Calculated properties

r2SCAN gives Ba4PbF10 (space group I4/mmm) a calculated band gap of 4.83 eV.

GW (G0W0 from r²SCAN) gives Li2O2 (space group P-62m) a calculated band gap of 6.16 eV. When Li2O2 (P63/mmc) is measured, the optical gap is 3.0 eV (powder, 295 K, UV/Vis diffuse reflectance).

r2SCAN predicts that La3Ir2Pt2Ge4 (space group Immm) has a calculated band gap of 0.00 eV.

r²SCAN+rVV10 gives Li2ZrTeO6 (space group R3) a calculated band gap of 3.77 eV. Measurements on it find a band gap of 4.06 eV.

r2SCAN predicts that LiAlSi2O6 (space group C2/c) has a calculated band gap of 6.46 eV.

HSE06 gives SrLa2HfO6 (space group R-3) a calculated band gap of 5.53 eV.

HSE06 gives Cd8O5SeTe2 (space group Pmm2) a calculated band gap of 0.00 eV.

r2SCAN gives IrB (space group P4/nmm) a calculated band gap of 0.00 eV.